{"compound": "orthorhombic SbTeZn₂", "space_group": "No. 38", "method": "OFR2", "heat of formation [eV per atom]": 0.0}
{"compound": "triclinic Ba₂O₅W", "space_group": "No. 1", "method": "HSE06", "heat of formation [eV per atom]": -2.7}
{"compound": "tetragonal Be₄CdTe₅", "space_group": "No. 119", "method": "r²SCAN and r²SCAN+rVV10", "largest component of the Pockels tensor [pm/V]": 1.36, "maximum electro-optic figure of merit n³r [pm/V]": 25.9, "largest n³r divided by the dielectric constant along the field [pm/V]": 2.86}
{"compound": "tetragonal Ag₈Al₄Sr", "space_group": "No. 139", "method": "G0W0@r²SCAN", "excited-electron lifetime at 2 eV from one-shot GW [fs]": 10.9, "inelastic mean free path (IMFP) of 2 eV electrons from G₀W₀ [nm]": 8.1, "inelastic mean free path (IMFP) of 5 eV electrons from G₀W₀ [nm]": 1.9, "quasihole lifetime at 2 eV from one-shot GW [fs]": 7.3, "hole IMFP at 2 eV (G0W0) [nm]": 5.5}
{"compound": "C5H6AgN3O2", "space_group": "Fdd2", "method": "r²SCAN+rVV10 shifted to the HSE06 gap", "threshold energy for direct absorption of 1 per micrometer [eV]": 3.05, "calculated E_onset − E_g [eV]": 0.01, "threshold energy for direct absorption of 10 per micrometer [eV]": 4.16, "optical absorption coefficient for vertical transitions at a wavelength of 589 nm [per μm]": 0.00, "photovoltaic efficiency limit of a 0.5 μm film from direct optical transitions [%]": 3.2}
{"compound": "EuCu4As2", "space_group": "R-3m", "method": "r2SCAN", "magnetisation μ_0M [T]": 0.71, "spin polarization ratio at the Fermi level [%]": 41}
{"compound": "HgZnSe2", "space_group": "Cm", "system": "at 4 GPa", "method": "PBEsol", "remark": "doubtful: the gap is so narrow that the bands may be crossed or inverted", "calculated band gap E_g [eV]": 0.0}
{"compound": "CoPuF6", "space_group": "R-3", "method": "r²SCAN+U", "E_above_hull [meV atom⁻¹]": 64, "density [g/cm3]": 5.67}
{"compound": "hexagonal NNi₃", "space_group": "No. 182", "system": "neutral Ni vacancy defect, in the nickel-rich limit", "method": "r2SCAN", "unrelaxed formation energy E_f [eV]": 0.90, "variation of the total magnetic moment [μ_B]": 0.0}
{"compound": "La3Hf4N3", "space_group": "P3", "method": "r2SCAN", "net magnetic moment μ [μB per atom]": 0.0}
{"compound": "NiAs-type ScTe", "space_group": "No. 194", "system": "-1.6% axial strain in the [112̄0] direction", "method": "HSE06", "mean density of states in a window of roughly ±0.2 eV centred on E_F [states/eV per atom]": 0.497, "⟨v_F⟩ [10⁵ m/s]": 5.047}
{"compound": "monoclinic Ag₄Al₂Sr₃", "space_group": "No. 12", "method": "r2SCAN", "electronic DOS at the Fermi energy [per eV per atom]": 0.54}
{"compound": "rhombohedral Ho₂RuZn₃", "space_group": "No. 166", "method": "anisotropic Eliashberg theory in r²SCAN", "r2SCAN superconducting critical temperature from the anisotropic Eliashberg equations [K]": 0.6}
{"compound": "monoclinic AgS₄SiY", "space_group": "No. 11", "method": "r²SCAN + spin-orbit coupling", "r2SCAN+SOC band gap [eV]": 2.26, "experiment": "AgS4SiY (P21/c): band gap 3.18 eV"}
{"compound": "tetragonal Au₂PbYb₂", "space_group": "No. 127", "method": "r2SCAN", "shortest Au–Au distance [angstrom]": 2.82, "Yb–Au nearest-neighbor distance [angstrom]": 2.97, "Au–Pb nearest-neighbor distance [angstrom]": 3.19}
{"compound": "FeRh5Ir6", "space_group": "Immm", "method": "r2SCAN", "bare plasma frequency ω_pl [eV]": 4.11, "root-mean-square Fermi velocity [×10⁵ m/s]": 2.89, "ρ_0λ product [×10⁻¹⁶ Ω m²]": 9.49, "minimum unscreened plasma frequency [eV]": 3.55, "maximum plasma energy ħω_p [eV]": 4.44, "product of bulk resistivity and mean free path (ρ_0λ) along the optimal axis [×10⁻¹⁶ Ω m²]": 8.33}
{"compound": "hexagonal Ni₂Si₃Zr₃", "space_group": "No. 189", "system": "(202̄1) surface, spin-restricted", "method": "r2SCAN", "surface energy σ [J/m^2]": 1.8}
{"compound": "W", "space_group": "Im-3m", "system": "-0.5% uniaxial strain along [110]", "method": "LDA", "average volume per atom [A^3/atom]": 15, "experiment": "unstrained W (Im-3m): volume 15.85 Å³/atom (diffraction)"}
{"compound": "SnHg4Se2Te3", "space_group": "R3m", "method": "PBEsol", "remark": "without LO-TO splitting", "ω_max(Γ) [cm-1]": 150}
{"compound": "Mg3Pt3In2", "space_group": "P63/mcm", "method": "r2SCAN", "electronic DOS at the Fermi energy [per eV per atom]": 0.35}
{"compound": "AmTaF7", "space_group": "P21/m", "method": "HSE06", "calculated band gap E_g [eV]": 1.2}
{"compound": "Zr2NiBi", "space_group": "P21/m", "method": "r2SCAN", "number of electrons in occupied 6p states per Bi atom": 3.7, "mean energy of the filled bismuth 6p states measured from the Fermi level [eV]": -3.47}
{"compound": "orthorhombic Fe₁₃Ga₃", "space_group": "No. 38", "system": "(100) surface", "method": "RPBE", "energy of nitrogen adsorption with the revised Perdew–Burke–Ernzerhof (RPBE) functional [eV]": -0.40}
{"compound": "cubic Ge₆Rh₇Y₄", "space_group": "No. 229", "method": "r2SCAN", "B_0 [GPa]": 144}